tetragonal Al4W5 in I4/mmm, No. 139 | r2SCAN (remark: doubtful: the cell is unstable against strain in DFT) | elastic constant C11: 187.9 GPa | elastic constant C12: 256.1 GPa | elastic constant C13: 167.6 GPa | elastic constant C33: 297.5 GPa | elastic constant C44: 141.9 GPa
RuPtNi2Ge2 in P4mm | SevenNet-0 (machine-learned potential) | elastic constant C11: 177.5 GPa | elastic constant C12: 202.7 GPa | elastic constant C13: 152.8 GPa | elastic constant C33: 210.3 GPa | elastic constant C44: 19.94 GPa
D03-ordered triiron aluminide | revPBE | elastic constant C11: 161 GPa | elastic constant C12: 148 GPa | elastic constant C13: 148 GPa [observed: C11 = 179 GPa (sound velocities), C12 = 131 GPa (298 K)]
tetragonal Ag2BiGaS4 in I-42m, No. 121 | MACE-MPA-0 (machine-learned potential) (remark: doubtful: the cell is unstable against strain in DFT) | elastic constant C11: 62.66 GPa | elastic constant C12: 47.88 GPa | elastic constant C13: 39.22 GPa | elastic constant C33: 48.12 GPa | elastic constant C44: 12.85 GPa